DFT results

cubic manganese (Mn) (Im$\bar{3}$m, no. 229), P = 6 GPa by DFT-r2SCAN -> computed bandgap energy 0.00 eV [experiment: Mn (P4132) at ambient pressure: band gap 0 eV (a metal, no gap)]
CuBSe2 (P-4m2) by DFT-HSE06 -> computed bandgap energy 1.35 eV